First-principles data

According to HSE06, C17H16O3S [P-1] has a calculated energy gap of 3.9 eV. At the r2SCAN level, La4IrPd2 [C2/m] shows a calculated energy gap of 0.0 eV. According to HSE06, CsY2TlS4 [P-6m2] has a calculated energy gap of 2.7 eV. At the PBEsol level, the (100) surface of SrNi2Si2N [I4/mmm] (9.5 Å thick layer) shows a calculated energy gap of 0.0 eV. According to HSE06, Na3GdBr6 [P21/c] has a calculated energy gap of 5.3 eV. According to r2SCAN, Nb4VRh5 [P4/mmm] has a calculated energy gap of 0.0 eV. At the HSE06 level, Hg3Be5S7Se [P3m1] (+2.4% biaxial strain in the (10-10) plane, other dimensions held) shows a calculated energy gap of 1.1 eV. At the HISS level, MnFe8Pt3 [P2/m] (remark: not the ground state; doubtful: the cell isn't fully relaxed) shows a calculated energy gap of 0.0 eV. According to r2SCAN+U, LiCrF4 [I41md] has a calculated energy gap of 3.5 eV. At the HSE06 level, CuMnTiS4 [Imma] shows a calculated energy gap of 0.0 eV. According to HSE06, ScIrSe3 [Pna2_1] has a calculated energy gap of 1.0 eV. In experiments on unstrained SrO (Fm-3m), the band gap is 5.8 eV. At the DD-r2SCANH level, B1 strontium oxide (+0.8% isotropic strain within the (001) plane) shows a calculated energy gap of 6.0 eV. At the HSE06 level, KCoTiS3 [P2_1/m] shows a calculated energy gap of 0.9 eV. Experiment gives SrTe (Fm-3m) a smallest direct gap of 3.6 eV (optical spectroscopy). At the HSE06 level, B1 strontium telluride shows a calculated energy gap of 2.4 eV. At the HSE06 level, alpha-lanthanum metaborate shows a calculated energy gap of 7.4 eV. At the HSE06 level, CrNb2O6 [C2/m] shows a calculated energy gap of 2.4 eV. According to GW (G₀W₀@PBEsol), the (110) surface of Hg2SeTe [I-42d] (6.7 Å thick layer) has a calculated energy gap of 1.6 eV. According to HSE06, magnesium indium selenide [Fd-3m] has a calculated energy gap of 1.8 eV. At the PBEsol level, GeSi3 [P-4m2] (+2.4% strain applied along the [100] axis) shows a calculated energy gap of 0.2 eV. At the B1WC level, C6H8Al2O4 [P-1] ([001] axis strained by +2%, remaining dimensions unchanged) shows a calculated energy gap of 3.9 eV. At the HSEsol level, Ti2Cu3 [C2/m] (using the Ti2Pd3 cell parameters) shows a calculated energy gap of 0.0 eV. At the M06-SX level, Hf2ZrGeSe8 [Cmmm] shows a calculated energy gap of 0.0 eV. According to HSE06, magnesium hexafluorosilicate [R-3] has a calculated energy gap of 10.4 eV. According to rev-vdW-DF2, Bi2Sb4SeTe8 [Cm] has a calculated energy gap of 0.2 eV. At the PBEsol level, Ba2Au2Sn [C2/m] shows a calculated energy gap of 0.0 eV. According to r2SCAN, MgMn6Si6 [P6/mmm] has a calculated energy gap of 0.0 eV. According to HSE06, Ba2LaRhO6 [Fm-3m] has a calculated energy gap of 1.2 eV. According to r2SCAN, PmAg2PuO6 [R-3] (remark: 4f levels left out) has a calculated energy gap of 1.4 eV. According to WC, NaCaLaCl6 [P3] has a calculated energy gap of 4.1 eV. According to HSE06, Pb5SnS5Te [P3m1] ((11-20) biaxial strain, ε_∥ = -3%, ε_⊥ = 0) has a calculated energy gap of 0.0 eV. According to r2SCAN, YFe2P2 [I4/mmm] (using the YRu2P2 cell parameters) has a calculated energy gap of 0.0 eV. At the HISS level, Sc3Ti3Ru2Al4 [I4/mmm] (applied [100]–[001] shear of +6.75%) shows a calculated energy gap of 0.0 eV.